Calculated properties

Q: What does SCAN+rVV10 give for MgHfTiO5 in Cmc21, no. 36?
A: The computed bandgap energy is 3.69 eV.

Q: What does DFT-HSE06 give for Ra2MnNbO6 in I4/mmm, no. 139?
A: The computed bandgap energy is 2.67 eV.

Task: estimate the DFT-HSE06 result for Ag5Br2F5 in P-1.
Answer: computed bandgap energy 0.55 eV

Q: What does DFT-HSE06 give for ZnMoF6 in R-3, no. 148?
A: The computed bandgap energy is 2.29 eV.

Q: What does SG4 give for β-TeO3 (ε = -2.4% along [0001], all other strain components zero)?
A: The computed bandgap energy is 1.54 eV.
Experimentally, unstrained TeO3 (VF3-type rhombohedral (phase I, beta-TeO3), R-3c) has a band gap of 3.25 eV (powder).

Q: What does DFT (LDA) give for Hf2OsIn in P4/mmm, no. 123 (fixed Hf2FeIn cell)?
A: The computed bandgap energy is 0.00 eV.

Q: What does r²SCAN+rVV10 give for Cu3TeSe4 in Cmmm, no. 65?
A: The computed bandgap energy is 0.00 eV.

Task: estimate the r²SCAN+rVV10 result for BaPtCl5 in C2/c.
Answer: computed bandgap energy 0.41 eV

Q: What does DFT-HSE06 give for CsMoP2O7 in P21/c?
A: The computed bandgap energy is 4.11 eV.

Task: estimate the DFT-HSE06 result for sphalerite ZnSe.
Answer: computed bandgap energy 2.33 eV
When it is measured, the band gap is 2.82 eV (zincblende, direct).

Task: estimate the DFT-HSE06 result for NaCaAsO4 in Cmcm, no. 63.
Answer: computed bandgap energy 5.50 eV

Task: estimate the DFT-HSE06 result for Pu2O2S in P63/mmc, no. 194.
Answer: computed bandgap energy 1.79 eV

Q: What does DFT-HSE06 give for Sr3CaS4 in Cmmm?
A: The computed bandgap energy is 3.41 eV.

Q: What does rVV10 give for a sheet of Mn2GeI6 in P-31m, no. 162 (layer count 1) (remark: not the ground state)?
A: The computed bandgap energy is 1.50 eV.

Task: estimate the DFT-HSE06 result for Ra2EuWO6 in Fm-3m.
Answer: computed bandgap energy 0.56 eV

Q: What does GW (G0W0@r²SCAN) give for CdZnTe2 in P-4m2, no. 115?
A: The computed bandgap energy is 2.06 eV.

Task: estimate the LAK result for Sr2Y2O4IBr in P4mm, no. 99.
Answer: computed bandgap energy 2.98 eV

Task: estimate the DFT-HSE06 result for Mg4SnSb in P4/mmm, no. 123.
Answer: computed bandgap energy 0.00 eV

Task: estimate the DFT-r2SCAN result for Na2BiIO6 in P21/c, no. 14.
Answer: computed bandgap energy 2.12 eV

Q: What does PBE0 give for In5AlP4Sb2 in P3m1, no. 156 (remark: doubtful: the run may have ended in a false, metastable or unconverged electronic or spin state)?
A: The computed bandgap energy is 0.40 eV.

Q: What does DFT-HSE06 give for KCeAgS3 in Cmcm, no. 63?
A: The computed bandgap energy is 1.93 eV.

Task: estimate the DFT-HSE06 result for CaCu4Zn2 in I4/mmm, no. 139.
Answer: computed bandgap energy 0.00 eV

Q: What does DFT-HSE06 give for CoPd2Cu in R3m, no. 160?
A: The computed bandgap energy is 0.00 eV.

Task: estimate the DFT-HSE06 result for TlUTe2Br in P21/m, no. 11.
Answer: computed bandgap energy 1.42 eV

Q: What does DFT-HSE06 give for Pb3SnS4 in R-3m, no. 166?
A: The computed bandgap energy is 0.52 eV.

Q: What does HSE06+D3 give for B20 RuGe in P213, no. 198?
A: The computed bandgap energy is 0.61 eV.
When it is measured, the band gap is 0.15 eV (B20 cubic, ceramic, electrical resistivity).

Q: What does DFT-HSE06 give for GeSiO4 in Cmmm?
A: The computed bandgap energy is 5.32 eV.

Q: What does HSEsol+SOC give for BaAl2S4 in I422, no. 97?
A: The computed bandgap energy is 4.80 eV.
In the lab, BaAl2S4 (cubic, Pa-3) shows a band gap of 4.1 eV.

Task: estimate the DFT-HSE06 result for Hg2Sn2P3Sb in C2, no. 5.
Answer: computed bandgap energy 0.00 eV

Q: What does N12-SX give for a sheet of PbFI (uniaxially strained in-plane by -1%, normal to a shortest lattice vector)?
A: The computed bandgap energy is 3.26 eV.

Task: estimate the DFT-HSE06 result for MoNi2Ga in P4/mmm, no. 123 (fixed MoNi2Al cell).
Answer: computed bandgap energy 0.00 eV

Q: What does DFT-PBEsol give for Ba2Ga3Al4Ge in P-4m2, no. 115 ((001) biaxial strain, ε = +3%)?
A: The computed bandgap energy is 0.00 eV.